Ag3Cu in #59
functional: r2SCAN
cell volume per atom: 16 A^3/atom

strontium stannate in #63, F on the O site, Wyckoff site 4c, atomic coordinates 0, 0.93, 0.25
functional: HSE06
remark: further charges may be stable
ε(0/+) − Ev: 4.09 eV
Ec − ε(0/+): 0.03 eV

Ca8Mg2Ga in C2/m
functional: r2SCAN
per-atom electron population of the occupied Ga(4s) states: 1.7
gallium 4s band centre (filled states only, Fermi level at zero): -5.71 eV
per-atom electron population of the occupied Ga(4p) states: 3.8
gallium 4p band centre (filled states only, Fermi level at zero): -1.13 eV

Pt5Ge in #12
functional: r2SCAN
⟨ε2^inter⟩ (800–2500 nm): 56

ZnIn2O2Se2 in #5
functional: SevenNet-0 (machine-learned potential)
G_Hill: 13.63 GPa
E_VRH: 37.32 GPa
Poisson's ratio from the Hill-averaged bulk and shear moduli: 0.369
longitudinal sound velocity vl (polycrystalline): 3.616 km/s
polycrystalline transverse sound velocity: 1.646 km/s
Debye temperature (elastic): 194.6 K

ordered SnSe0.5S1.5 in #8
functional: r²SCAN+rVV10 shifted to the HSE06 gap
n(0): 2.75
ε∞: 7.56
refractive index at 589 nm: 3.05
Δn(λ → ∞): 0.116
Δn(589 nm): 0.082
threshold energy for direct absorption of 1 per micrometer: 2.28 eV

ScTaN2 in #194
functional: r2SCAN
enthalpy of formation: -1.9 eV/atom

Ca5Mg3 in #65
functional: r2SCAN
(ρλ)_max (worst transport axis): 21.4 ×10⁻¹⁶ Ω m²

iridium trioxide in #167
functional: PBEsol
DOS within ~0.2 eV of EF: 0.472 states/eV per atom

TlHPO3 in P21/c
functional: r2SCAN
effective mass of electrons along the ab-plane normal: 0.38 m_e
conduction-band effective mass along a: 1.4 m_e
me* along b: 3.4 m_e

ThCu2P2 in #164, T/K = 300
functional: r2SCAN
Λ_median of heat-carrying phonons: 44 nm
κ-weighted median phonon speed: 2.1 km/s
median heat-carrier lifetime: 20 ps

Nb3Ru6MnFe2 in #71
functional: PBEsol
enthalpy of formation: -0.1 eV/atom

Na3ScBr6 in #163
functional: r²SCAN+rVV10
enthalpy of formation: -1.8 eV/atom

Rb3CoO3 in #176
functional: HSE06
largest sphere-integrated Co moment magnitude: 2.72 Bohr magnetons
largest sphere-integrated O moment magnitude: 0.32 Bohr magnetons

La2NiSiN in #11
functional: r2SCAN
per-atom electron population of the occupied La(5d) states: 1.8
lanthanum 5d band centre (filled states only, Fermi level at zero): -2.21 eV
per-atom electron population of the occupied La(4f) states: 0.2
lanthanum 4f band centre (filled states only, Fermi level at zero): -1.77 eV
per-atom electron population of the occupied Ni(3d) states: 8.7
nickel 3d band centre (filled states only, Fermi level at zero): -1.97 eV

hexagonal LaZn5(0001)/cubic ZrO2(111) contact
functional: r²SCAN+rVV10 with HSE06 band edges
remark: this method failed a lab check: a barrier's change between two metals on one substrate
Ec − EF at the interface: 0.52 eV
EF − Ev at the interface: 4.48 eV

La5ZnPb3 in #193
functional: r2SCAN
bare plasma frequency ωpl: 2.12 eV
root-mean-square Fermi velocity: 2.68 ×10⁵ m/s
ρ0 × λ: 32.4 ×10⁻¹⁶ Ω m²
minimum plasma energy ħω_p: 1.29 eV
ωp,max: 3.20 eV
electrical resistivity times electron mean free path (ρ·λ) for transport along the best axis: 15.4 ×10⁻¹⁶ Ω m²

CaPd2GaSi in P4/nmm
functional: r2SCAN
bare plasma frequency ωpl: 5.55 eV
root-mean-square Fermi velocity: 6.40 ×10⁵ m/s
ρ0 × λ: 10.7 ×10⁻¹⁶ Ω m²
minimum plasma energy ħω_p: 4.90 eV
ωp,max: 5.85 eV
electrical resistivity times electron mean free path (ρ·λ) for transport along the best axis: 9.18 ×10⁻¹⁶ Ω m²

Ba2Hf3O8 in C2/m
functional: an estimate of Ce³⁺'s light (r²SCAN+U ΔSCF and a learned potential's force constants, scaled to measurement)
estimated Eem (Ce³⁺, 5d→4f): 3.49 eV

Cd3S2Te in #8, neutral missing Te atom (site 2 of 2), 36-atom supercell, referenced to the pure elements
functional: PBEsol
energy of formation: 2.1 eV

SrRh2P2 in #139, (103) surface, Rh termination above P
functional: r2SCAN
work function: 3.9 eV

MgHf2O5 in Cmcm, interstitial Mg
functional: r²SCAN with HSE06 band edges
remark: further charges may be stable
zero-phonon line for hole capture in charge state 0: 5.37 eV
Franck–Condon shift for hole capture at charge 0: 1.19 eV
mean phonon energy Eph for capture of a hole by the 0 charge state: 58 meV
Huang–Rhys factor S (lower bound, hole capture, q = 0): 20.6
classical hole capture barrier (q = 0): 3.67 eV
Eem (radiative h⁺ capture, initial charge 0): 4.18 eV

calcium metatantalate in #12
functional: r²SCAN+D3(BJ)-ATM
remark: doubtful
harmonic average of the effective mass of holes over crystal directions: 1.415 m_e

Al4N3P in #160
functional: PET-OMat-S (machine-learned potential)
elastic modulus C44: 69.29 GPa
Poisson's ratio from the Hill-averaged bulk and shear moduli: 0.264
empirical Vickers hardness estimate: 11.90 GPa
longitudinal sound velocity vl (polycrystalline): 9.082 km/s
polycrystalline transverse sound velocity: 5.146 km/s
Debye temperature (elastic): 731.8 K